When RaVS₃ [Cmc2₁, No. 36] is calculated with r2SCAN, the principal EFG component Vzz at the Ra site is 9.04 ×10²¹ V/m², the EFG asymmetry parameter η at the Ra site is 0.93, the principal EFG component Vzz at the V site is 9.04 ×10²¹ V/m², the EFG asymmetry parameter η at the V site is 0.07, the V NQCC (absolute value) is 11.4 MHz and the highest nuclear quadrupole resonance frequency of vanadium is 2.44 MHz.
When TaMnFeCo [F4̄3m, No. 216] is calculated with r2SCAN, the fractional change in magnetic moment per fractional change in volume is 0.93 and the bulk modulus under hydrostatic loading is 207 GPa.
We ran r2SCAN on Sr₁₂Pd₅In [Immm, No. 71] and found that its unscreened plasma frequency is 1.87 eV, its root-mean-square Fermi velocity is 2.47 ×10⁵ m/s, its electrical resistivity times electron MFP is 39.4 ×10⁻¹⁶ Ω m², its ħω_p,min is 1.78 eV, its largest principal plasma frequency is 1.92 eV and its product of bulk resistivity and mean free path (ρ0λ) along the optimal axis is 36.6 ×10⁻¹⁶ Ω m².
We ran SOGGA11 on tin monocarbide [P4₂/mnm, No. 136] and found that its largest normal-mode wavenumber at the simulation cell's Brillouin-zone center is 688.7 cm⁻¹.
When HgPtCl₅ [C2/c, No. 15] is calculated with r²SCAN+rVV10, the density of states at the Fermi level is 0.074 per eV per atom.
We ran r2SCAN on LuY₁₅O₂₄ [C2, No. 5] and found that its upper-bound estimate of the polarization reversal barrier Eb is 161 meV per atom, its potential-well depth of the polar phase (upper limit) is 123 meV per atom, its upper limit on the intrinsic ferroelectric switching field Esw is 62.0 MV/cm and its energy difference ΔE (non-polar reference minus polar structure) is 161 meV per atom.
When Co₆Ni₉Ga [P6̄m2, No. 187] is calculated with r2SCAN, the compression modulus is 213 GPa.
We ran r2SCAN on Ag₅ZnIn [P4/mmm, No. 123] and found that its silver 4d occupation number per atom is 9.8, its occupied Ag 4d band center relative to the Fermi level is -5.02 eV, its zinc 3d occupation number per atom is 10, its occupied Zn 3d band center relative to the Fermi level is -7.71 eV, its indium 5s occupation number per atom is 1.5 and its occupied In 5s band center relative to the Fermi level is -5.82 eV.
We ran r2SCAN on ThSi2-type uranium disilicide and found that its density of states at the Fermi level is 0.68 per eV per atom.
We ran PBEsol+D3(BJ) on C₄H₅N₃O₂ [P1, No. 1] (at p = 6 GPa) and found that its atomic volume is 7.4 A^3/atom. Experiment gives C4H5N3O2 (P1) at ambient pressure a volume of 9.69 Å³/atom (105 K, diffraction).
We ran r²SCAN+rVV10 on Fr₃TcO₄ [Pmn2₁, No. 31] and found that its technetium 4d occupation number per atom is 4.7, its band center ε_4d − E_VBM of occupied Tc states is -5.00 eV, its oxygen 2p occupation number per atom is 5.0 and its band center ε_2p − E_VBM of occupied O states is -4.34 eV.
When the (011̄2) facet of Y₉Ga₅S₂₁ [R3, No. 146] is calculated with r2SCAN, the surface energy is 0.66 J/m^2.
We ran r2SCAN on Mg₃Au₄Ga₄ [Immm, No. 71] and found that its ρλ figure of merit along the worst transport axis is 16.1 ×10⁻¹⁶ Ω m².
When MgAl2O4 [Cmcm] is calculated with r2SCAN, the E above hull is 97 meV per atom, the cohesive energy is 6.05 eV per atom and the calculated density is 3.96 g/cm3. Experimentally, MgAl2O4 (Fd-3m) has a cohesive energy of 6.101 eV per atom. Experimentally, MgAl2O4 (spinel, Fd-3m) has a density of 3.55 g/cm³.
We ran r²SCAN+rVV10 on Hg3Te2I2 [C2] and found that its atomic volume is 37.0 A^3/atom. In experiments on Hg3Te2I2 (C2/c), the volume is 34.77 Å³/atom (diffraction).
When LaAgSb [P63/mmc] is calculated with r²SCAN+rVV10, the intensity reflection coefficient at 450 nm is 43 %, the intensity reflection coefficient at 550 nm is 47 %, the intensity reflection coefficient at 633 nm is 49 % and the intensity reflection coefficient at 650 nm is 49 %.